Calculated properties

Q: What does r2SCAN give for Sc$_6$Rh$_5$Cu in Immm, #71?
A: The mean atomic volume is 17 A^3/atom.

As measured, Bi2Te3 (R-3m) has a volume of 33.95 Å³/atom (diffraction).
Task: estimate the r²SCAN+D3(BJ) result for bismuth telluride (Bi$_2$Te$_3$) in Cm, #8.
Answer: mean atomic volume 35 A^3/atom